crystal; space group; system; theory; remark; result; experimental value
Zr4Cu3Ga; Pmm2; -; DFT-r2SCAN; -; "N_4d(E_F) of Zr in states/(eV·Zr atom) 1.29; N_3d(E_F) of Cu in states/(eV·Cu atom) 0.16; N_4s(E_F) of Ga in states/(eV·Ga atom) 0.019; N_4p(E_F) of Ga in states/(eV·Ga atom) 0.36"; -
skutterudite Sn3Ir2S3; -; -; DFT-HSE06; -; calculated band-gap energy 1.31 eV; -
SrNiReO6; C2; -; r²SCAN+U; -; average nickel spin moment with its induced spin polarisation included 1 Bohr magnetons; -
NaNpCl6; C2/m; -; r²SCAN+rVV10; -; "shortest Np–Cl bond length 2.51 Å; shortest Na–Cl bond length 2.77 Å"; -
SrAl3; R-3m; -; DFT-r2SCAN; -; heat of formation -0.23 eV/atom; -
YInN2; Pna2_1; -; DFT-r2SCAN; -; "mass density 5.76 g/cm3; atomization energy per atom 4.93 eV/atom"; -
La6Pt3Te; P2_1/m; -; DFT-r2SCAN; -; D(E_F) 0.93 per eV per atom; -
BaYNi2P2; P-3m1; -; DFT-r2SCAN; -; bulk elastic modulus 99 GPa; -
tetragonal double perovskite Sr2CdWO6; I4/m; at 6 GPa; HSE06+BSE; -; "E_B of the lowest-lying direct exciton 0.886 eV; lowest optically allowed excitonic transition energy 4.058 eV; n_BSE(589 nm) 2.222"; -
Al2O3; C2/m; hole transport; r²SCAN+SOC; -; "S (900 K, doping 1e+18 cm⁻³) 776 uV/K; S (900 K, doping 1e+19 cm⁻³) 578 uV/K; S (900 K, doping 1e+20 cm⁻³) 380 uV/K; S (900 K, doping 1e+21 cm⁻³) 186 uV/K"; -
beta-AgI; -; -; vdW-DF2; -; heat of formation -0.32 eV/atom; formation enthalpy = -62 kJ/mol (at 298 K, from a thermochemical table)
Hf2TaPt6; P4/mmm; -; DFT-r2SCAN; -; V/N 16.3 A^3/atom; -
CsRb2Na3P2; R-3m; -; DFT-PBEsol; -; heat of formation -0.23 eV/atom; -
Na4Tl4Al6Si6O24BrF; R3; -; DFT-r2SCAN; -; "mass density 3.87 g/cm3; formation energy with respect to competing phases 12 meV atom⁻¹; atomization energy per atom 5.64 eV/atom"; -
Ni2ZnGe; Fm-3m; -; DFT-r2SCAN; -; "C11 196 GPa; C12 168 GPa; C44 85.0 GPa"; -
Mn6Ge2B(10-10) slab; P-62m; Mn termination above Ge; DFT-r2SCAN; -; surface energy σ 1.64 J/m²; -
PdAl3; Cmcm; -; DFT-PBEsol; -; heat of formation -0.48 eV/atom; -
C17H14N2O; P-1; -; DFT-HSE06; -; calculated band-gap energy 4.10 eV; -
Y6GaSi2; Immm; -; DFT-r2SCAN; -; "elastic shear modulus 40.2 GPa; Young's modulus 99.4 GPa; Poisson's ratio σ 0.24; mass density 4.72 g/cm3; bulk modulus 62.7 GPa"; -
Sc2VRh5B2; P4/mbm; -; DFT-r2SCAN; -; "N_3d(E_F) of Sc in states/(eV·Sc atom) 0.091; N_3d(E_F) of V in states/(eV·V atom) 0.35; N_4d(E_F) of Rh in states/(eV·Rh atom) 0.28; N_2p(E_F) of B in states/(eV·B atom) 0.079"; -
WMoPt2; Pmmm; -; HISS; -; lowest zone-center optical phonon frequency (negative if imaginary) 98.84 cm-1; -
glassy Si0.95C0.05 (mass density 2.349 g cm⁻³); -; -; r²SCAN+rVV10; a learned potential made the glass; "minimum thermal conductivity at 300 K (Cahill-Pohl model) 1.1 W/(m·K); κ_min (Cahill-Pohl, high-T limit) 1.3 W/(m·K); compressional wave velocity 7.95 km/s; transverse speed of sound 4.60 km/s"; -
tetragonal YOCl; P4/nmm; at 600 K; DFT-r2SCAN; -; "lattice thermal conductivity along the a axis within a single 100 nm grain 3.2 W/(m·K); lattice thermal conductivity κ_L of an individual 100 nm crystallite along the b axis 3.2 W/(m·K); lattice thermal conductivity along the c axis within a single 100 nm grain 0.82 W/(m·K)"; -
C12H17ClN3O6; Fdd2; -; DFT-HSE06; -; "highest O on-site moment magnitude within atom-centered spheres 0.20 Bohr magnetons; highest N on-site moment magnitude within atom-centered spheres 0.14 Bohr magnetons"; -